Calculated properties

* CaFe3Ti4O12 (space group Im-3): the RPA on the spins' coupling (on r2SCAN+U's orbitals) (remark: too small to rank the orders) RPA energy gain of ferromagnetic over antiparallel alignment -1 meV per magnetic atom
* Cd5TeSe4 (space group P3m1), at 300 K: r2SCAN+rVV10 50% quantile of the κL-weighted phonon frequency distribution for a 100 nm grain size 37 cm⁻¹, 90% quantile of the κL-weighted phonon frequency distribution for a 100 nm grain size 98 cm⁻¹
* V4MgO10 (space group Amm2), start: HSE06: spin-polarised G₀W₀@HSE06 energy of the lowest unoccupied d state relative to the CBM (G0W0 on HSE06) 0.00 eV
* GdHAt2 (space group P63/mmc): HSE calculated minimum direct band gap 3.39 eV, calculated band gap with SOC 2.45 eV
* CuCsC2 (space group P4/mmm): rev-vdW-DF2 min. optical phonon freq. at Γ (imag. as negative) 31.74 cm⁻¹
* stannite SnMgCu2S4, Cu vacancy (VCu), in the growth that favours it most: r2SCAN with HSE06 band edges formation energy in the 0 charge state with the Fermi level at the valence band maximum 1.27 eV, formation energy in the -1 charge state with the Fermi level at the valence band maximum 1.38 eV
* Co2Pt (space group Cmcm), -3.6% uniaxial strain along [100], other dimensions held: HSE magnetization M 1.49 μB per atom
* EuGa2Te4 (space group Cccm): r2SCAN+rVV10 incompressibility 30 GPa
* TiCuAgS3 (space group P2_1/m): r2SCAN shifted to the HSE06 gap calculated E_onset − Eg 0.20 eV, photon energy at which the direct absorption coefficient reaches 10 μm⁻¹ 1.80 eV, α_dir(589 nm) 25 per μm, ideal solar conversion efficiency of a 0.5 micron thick PV cell without phonon-assisted absorption 26.4 %
* Cs3Nb2AsSe11 (space group Cc): r2SCAN0 cell volume per atom 32.8 Å3/atom [experiment: volume = 31.08 Å³/atom (diffraction)]
* RuSi1−xGex (x = 0.25) (space group P2_13), random-alloy phase: HSE calculated minimum direct band gap 0.80 eV, calculated band gap bowing parameter 0.19 eV
* (10-12)-oriented AlB2-type ScB2 surface: r²SCAN vacuum work function 3.87 eV [experiment: ScB2 (P6/mmm): work function = 2.8 eV (Richardson value, stabilized emission, thermionic emission)]